Simulation summary

Formula; Space group; Case; Functional; Result; experiment
AsGa2O6Sc; P-3; -; r²SCAN+D4; "lowest optical vibration at Γ 80 cm⁻¹; highest vibration at Γ, with the longitudinal shift 764 cm⁻¹; least principal static permittivity 7.91"; -
Sr2MnFeO6; P3m1; -; r²SCAN+U; "density 5.35 g/cm³; energy above competing phases 25 meV/atom"; -
ilmenite magnesium metastannate; -; -; r2SCAN; mean electron effective mass 0.32 m_e; -
ordered Ga0.75Al0.25P; R3m; -; PBEsol; "density 3.703 g/cm³; mean distance to the nearest neighbour 2.356 Å; lattice constant a 3.851 Å; lattice constant c 37.72 Å; mean distance from the P site to its 4 nearest neighbours 2.358 Å"; -
Cu4O4Si; I-4m2; -; r2SCAN; theoretical band gap 1.3 eV; -
calcite-type FeBO3; R-3c; -; r²SCAN+U; "shear modulus 104 GPa; Young's modulus 264 GPa"; shear modulus 115.1 GPa (trigonal, 298 K, Hill average from measured single-crystal stiffnesses, Brillouin scattering)
CsP2Pt3Ru; Amm2; -; r2SCAN; "root-mean-square Fermi velocity 2.78 10⁵ m/s; ratio of the middle to the lowest plasma frequency 4.4"; -
CMoZr2; P63/mmc; -; PET-OMat-S (machine-learned potential); lowest optical phonon at the zone centre (negative if imaginary) -32.14 cm⁻¹; -
Cl6GeK2; I4/m; -; HSEsol; volume 26 Å³/atom; -
N2NbV(11-20) surface; P3m1; 6.2 Å film; PBEsol; work function 4.2 eV; -
F3H2K; Immm; -; r2SCAN; electronic permittivity by r2SCAN 1.65; -
AlCu3S4; P3m1; -; r²SCAN+rVV10; net magnetic moment 0.0 μB/atom; -
Fe8Rh3Al; Pm; -; r2SCAN; net magnetic moment 2.0 μB/atom; -
AlB2-type TaB2; P6/mmm; +5.4% shear strain between [1-100] and [0001]; r2SCAN; lowest optical phonon at the zone centre (negative if imaginary) 377.4 cm⁻¹; -
CoZr3; Cmcm; -; r2SCAN; "largest atomic moment 0.86 μB; magnetisation 0.00 T; size of the spin polarisation at Fermi level 0.0 %; lead of parallel spins over the best other order -15 meV per magnetic atom"; -
Li2ZrN2 (lithium zirconium nitride); P-3m1; -; r2SCAN; theoretical least direct gap 2.81 eV; -
Br6Rb2Tc; Fm-3m; -; HSE06; theoretical least direct gap 2.59 eV; -
AlGaInP3(010) surface; Cm; 4.0 Å film; LAK; surface ionization energy 6.0 eV; -
purple plague (AuAl2); Fm-3m; at 7.5 GPa; MACE-MPA-0 (machine-learned potential); volume 17 Å³/atom; AuAl2 (Fm-3m) at ambient pressure: volume 18.00 Å³/atom (diffraction)
MoSTe; R3m; 2D sheet, 4 layers; PET-OMAD-S+D3(BJ) (machine-learned potential); cleavage energy 1.1 J/m2; -
AsBrSe; P3m1; -; r²SCAN+rVV10; volume 26 Å³/atom; -
CaPt5; P6/mmm; -; r2SCAN; "resistivity from phonons at 300 K (in the basal plane) 20.38 μΩ cm; electron-phonon coupling constant λ 0.364; electrons' mean free path at 300 K 7.616 nm"; -
breithauptite (nickel monoantimonide); P63/mmc; -; r2SCAN; "elastic constant C13 80.87 GPa; elastic constant C33 196.6 GPa; elastic constant C44 68.35 GPa; Drude plasma energy (mean over directions) 6.417 eV; Drude plasma energy (in the basal plane) 6.573 eV; Drude plasma energy (along c) 6.094 eV"; -
orthorhombic magnesium silicon nitride; Pna21; temperature: 300; Boltzmann equation in r²SCAN+rVV10; "mean lattice thermal conductivity in r2SCAN with dispersion forces at 300 K 59.3 W/(m K); lattice thermal conductivity in its worst direction at 300 K by the Boltzmann equation in r2SCAN 55.11 W/(m K); ratio of the best direction's lattice thermal conductivity to the worst's at 300 K by the Boltzmann equation in r2SCAN 1.14; mean width of the phonons, as a share of their frequency, at 300 K by the Boltzmann equation in r2SCAN 0.4 %; share of the lattice thermal conductivity that is tunnelling between modes at 300 K by the Boltzmann equation in r2SCAN 1 %"; thermal conductivity 21.9 W/(m K) (ceramic)